* Y8In [I4/mmm]: r²SCAN Y 4d partial density of states at the Fermi level per eV per Y atom 0.82, In 5s partial density of states at the Fermi level per eV per In atom 0.020, In 5p partial density of states at the Fermi level per eV per In atom 0.27
* VPd6Al(113) surface [P4/mmm]: r²SCAN work function φ 4.7 eV
* Zn2Ga5 [C2/c]: r²SCAN Zn-site Vzz -2.70 ×10²¹ V/m², asymmetry parameter of the electric field gradient at Zn 0.84, magnitude of e²qQ/h at the Zn site 7.97 MHz, maximum zinc nuclear quadrupole resonance (NQR) frequency 2.17 MHz
* Sr2ScTaS6 [P21/c], electrons: r2SCAN+SOC (remark: The undoped crystal's own electrons and holes change the coefficient by 10 μV/K or more up to 10¹⁸ per cm³ at 900 K, and the second set's often at heavier doping and lower temperature too. Those values hang on the gap, and on giving electrons and holes the same relaxation time. r2SCAN usually makes a gap too narrow. HSE06 gives these bands a gap of 1.62 eV) peak τ-scaled power factor σS²/τ at 300 K 20 ×10¹⁰ W/(m K² s), peak τ-scaled power factor σS²/τ at 600 K 44 ×10¹⁰ W/(m K² s), peak τ-scaled power factor σS²/τ at 900 K 63 ×10¹⁰ W/(m K² s)
* CdMn5Br12 [C2/m]: r2SCAN+U+rVV10 electron effective mass along b 1.2 m_e, me* along a 1.2 m_e, out-of-plane (⊥ ab) electron effective mass m* 22 m_e
* Sc7Sb [Fm-3m]: r²SCAN B0 61 GPa
* W3Ir5 [Cmmm]: r²SCAN W 5d partial density of states at the Fermi level per eV per W atom 0.67, Ir 5d partial density of states at the Fermi level per eV per Ir atom 0.45
* ZrCoGe [P4/nmm], (001) surface, 19.2 Å film: r²SCAN (remark: doubtful: it includes the strain energy of another functional's geometry) surface energy per unit area 1.4 J/m²
* Ti4Mn3Au [P4/mmm]: r²SCAN electronic DOS at the Fermi energy 0.62 per eV per atom
* Hg3Zn3Se5Te [P3m1]: PET-OMAD-S (machine-learned potential) mean atomic volume 26 Å^3/atom
* CdSnSbAs [Cc]: r2SCAN+SOC (remark: The undoped crystal's own electrons and holes change the coefficient by 10 μV/K or more up to 10¹⁹ per cm³ at 300 K, up to 10¹⁹ at 600 K and up to 10²⁰ at 900 K, and the second set's often at heavier doping and lower temperature too. Those values, of which some even have their sign reversed, hang on the gap, and on giving electrons and holes the same relaxation time. r2SCAN usually makes a gap too narrow. HSE06 gives these bands a gap of 0.09 eV) 300 K conductivity-to-relaxation-time ratio (undoped) 0.36 ×10¹⁸ per Ω m s, 600 K conductivity-to-relaxation-time ratio (undoped) 1.1 ×10¹⁸ per Ω m s, 900 K conductivity-to-relaxation-time ratio (undoped) 2.2 ×10¹⁸ per Ω m s
* C18H24K2O8S2 [P-1]: r2SCAN+rVV10 E_f -0.5 eV atom⁻¹
* NaSrInWO6 [F-43m]: HSE E_f -2.2 eV atom⁻¹
* La7Ru2Ag2 [Imm2], 99Ru Mössbauer spectrum: r²SCAN Ru isomer shift δ (vs. Ru metal) 0.17 mm/s, Ru Mössbauer quadrupole coupling constant e²qQ -0.52 mm/s, Ru-site Vzz -6.66 ×10²¹ V/m², asymmetry parameter of the electric field gradient at Ru 0.84
* orthorhombic BaTiO3, +3.38% [100]/[001] shear strain: HSE06+BSE binding energy Eb of the lowest-energy direct exciton 0.536 eV, lowest bright exciton energy 3.785 eV, BSE refractive index at 589 nm 2.390; vs measured: unstrained BaTiO3 (orthorhombic, Amm2): refractive index = 2.395 (at 589 nm, least principal value)
* Te65As28Se7 glass: r2SCAN+rVV10 (remark: a learned potential made the glass) harmonic phonon specific heat at 100 K 0.182 kJ/(kg K), harmonic phonon specific heat at 150 K 0.204 kJ/(kg K), harmonic phonon specific heat at 200 K 0.214 kJ/(kg K), harmonic phonon specific heat at 250 K 0.218 kJ/(kg K), harmonic phonon specific heat at 300 K 0.221 kJ/(kg K), harmonic phonon specific heat at 400 K 0.224 kJ/(kg K)
* Li2Tl3Br5 [Immm]: r2SCAN+rVV10 energy above the hull (EAH) 16 meV atom⁻¹, E_coh per atom 3.02 eV atom⁻¹, ρ 6.13 g cm⁻³, E_form (SOC) -1.197 eV atom⁻¹
* Zn2SeTe [P3m1]: MGGAC calculated direct band gap 1.738 eV; vs measured: ZnSe0.5Te0.5 (alloy, F-43m): band gap = 2.12 eV
* tetragonal InGaAs2 (100) [zincblende (110)]/tetragonal CuGaTe2 (110) interface: r2SCAN+rVV10 interface separation work (W_sep) 1.23 J/m², minimum film–substrate interatomic distance 2.34 Å, interfacial dipole step Δ_dip 0.11 eV
* Rb3TaH8 [C2/c]: r2SCAN shifted to the HSE06 gap direct optical absorption onset E_onset at 1 μm⁻¹ 4.12 eV, calculated E_onset − Eg 0.45 eV, direct optical absorption onset E_onset at 10 μm⁻¹ 4.40 eV, α_direct at λ = 589 nm 0.00 per μm, limiting efficiency of a 0.5-micrometre-thick solar cell based on the direct absorption spectrum 0.0 %
* YHf3Ru4 [R-3m]: r²SCAN calculated VBM–CBM gap 0.0 eV
* Ba2Zr7O16 [R-3]: HSE calculated VBM–CBM gap 5.5 eV
* HP1-SiS2, pressurized to 2 GPa: HSE06+D3 (remark: without LO-TO splitting) highest phonon wavenumber at q = 0 (without LO–TO splitting) 621 cm^-1; vs measured: SiS2 (bulk chain structure of edge-sharing tetrahedra, Ibam) at ambient pressure: highest zone-centre phonon = 630 cm⁻¹ (Raman)
* HfTiSb [I4/mmm]: r²SCAN E_f -0.6 eV atom⁻¹